Simulation summary

crystal & symmetry & system & measured & theory & remark & result \\
\hline
tetragonal BaZrN2 & P4/nmm, no. 129 & substitutional Al impurity at the Zr site & - & hybrid DFT (HSE06) & - & E(-1/0) - E_VBM 0.65 eV; E_CBM - E(-1/0) 1.42 eV \\
orthorhombic Cs3TaO2S2 & Imm2, no. 44 & under 1.5 GPa & - & DSH & - & calculated band-gap energy 5.76 eV \\
tetragonal UAsTe & I4/mmm, no. 139 & - & ordered moment 1.59 μB (for U, 4.2 K, neutron powder diffraction) & PBEsol+SOC & doubtful & average DOS within approximately ±0.2 eV of the Fermi level 1.856 states/eV per atom; largest local magnetic moment (spin contribution) 1.390 μ_B; maximum absolute local orbital moment 2.133 μ_B \\
monoclinic Sr5Rh2Zn5 & C2/m, no. 12 & - & - & DFT (r2SCAN) & - & imaginary part of the interband dielectric function at 3 eV 7.4; imaginary part of the interband dielectric function at 5 eV 2.7 \\